Computed values

Ba2CdTeO6 [R-3] (+3.6% biaxial strain in the (0001) plane) was studied in DFT-PBEsol, where its calculated energy band gap equals 1.15 eV. As measured, unstrained Ba2CdTeO6 (I4/m) has a band gap of 3.3 eV (powder, diffuse reflectance). L12 Pd<sub>3</sub>Cr [Pm-3m] (under +4.5% shear between [110] and [001]) was studied in SevenNet-0 (machine-learned potential) (remark: not the ground state; without LO-TO splitting), where its highest phonon wavenumber at q = 0 (without LO–TO splitting) equals 192 1/cm. Within DFT (r2SCAN), Al<sub>2</sub>InMn [P4/nmm] is found to have a ρ of 5.29 g/cm^3, a decomposition energy ΔE<sub>d</sub> (compound minus competing phases) of 29 meV per atom, a crystal binding energy relative to isolated atoms of 3.37 eV atom⁻¹ and an electronic DOS g(E<sub>F</sub>) of 0.36 per eV per atom. The (111) surface of Sr5Mo2N7 [P-1] was studied in r²SCAN+rVV10, where its surface ionization energy equals 1.69 eV. Within DFT (r2SCAN), TaHf<sub>3</sub>Sc<sub>3</sub>N<sub>8</sub> [R-3m] is found to have an imaginary part of the dielectric constant due to interband transitions at 3 eV of 5.6 and an imaginary part of the dielectric constant due to interband transitions at 5 eV of 4.2. Within DFT (r2SCAN), FeCrGe [P-62m] is found to have a maximum on-site magnetic moment of 2.98 Bohr magnetons, a saturation magnetization of 0.00 T, an absolute value of the spin polarization at E<sub>F</sub> of 0.00 % and a magnetic energy difference ΔE = E<sub>other</sub> − E<sub>FM</sub> (lowest-energy other order) of -52 meV per magnetic atom. Within DFT-PBEsol, NiCuHf<sub>2</sub> [Amm2] is found to have a mean density of states in a window of roughly ±0.2 eV centred on E<sub>F</sub> of 0.979 states/eV per atom, a Fermi velocity averaged over the Fermi surface of 2.237 10⁵ m/s, a Drude ħω_p (rms average over x, y and z) of 2.873 eV and an orientation-averaged ρλ product of 16.20 10⁻¹⁶ Ω m². Within PET-MAD-S 1.6 (machine-learned potential), TiZnBr<sub>6</sub> [Fm-3m] (remark: without LO-TO splitting) is found to have a highest phonon wavenumber at q = 0 (without LO–TO splitting) of 229 1/cm. Within DFT (r2SCAN), PtCa<sub>5</sub>Ge<sub>2</sub> [I4/mcm] is found to have a formation energy per atom of -0.72 eV atom⁻¹. Within r²SCAN+U, FeLuKO<sub>3</sub> [Cmcm] is found to have an AFM–PM transition temperature T<sub>N</sub> of 8.4 K, a molecular-field ordering temperature of 21 K, a Weiss temperature of -21 K, a total magnon bandwidth W<sub>mag</sub> of 2.8 meV and a maximum magnon velocity v<sub>max</sub> of 1.4 km/s. Within r²SCAN+SOC, TlHoS2 [R-3m] is found to have a ratio of a-axis electrical conductivity to relaxation time at 900 K without doping of 0.00032 ×10¹⁸ per Ω m s and an undoped electrical conductivity over relaxation time along the c axis at 900 K of 0.00072 ×10¹⁸ per Ω m s. Hf3TiBi2As2 [P-3m1] (P-3m1 order with 50% unlike pairs) was studied in vdW-DF-cx (remark: doubtful: it includes the strain energy of another functional's geometry), where its formation energy per atom equals -0.65 eV atom⁻¹. Within DFT (r2SCAN), Re<sub>2</sub>C [P6<sub>3</sub>/mmc] is found to have a V/N of 11.5 Å3/atom. Ni<sub>2</sub>CuGe<sub>4</sub>O<sub>12</sub> [P-1] was studied in r²SCAN+U, where its separation of the two highest valence bands in the VBM spin channel equals 0.00 eV. Within DFT (r2SCAN), Zr2Ir4GaSi3 [P-4m2] is found to have a reflectivity at 450 nm of 49 %, a reflectivity at 550 nm of 48 %, a reflectivity at 633 nm of 45 % and a reflectivity at 650 nm of 45 %. The (11-2) surface of ordered Hf<sub>2.5</sub>Zr<sub>0.5</sub>N<sub>2</sub> [C2/m] was studied in DFT (r2SCAN), where its work function equals 3.18 eV.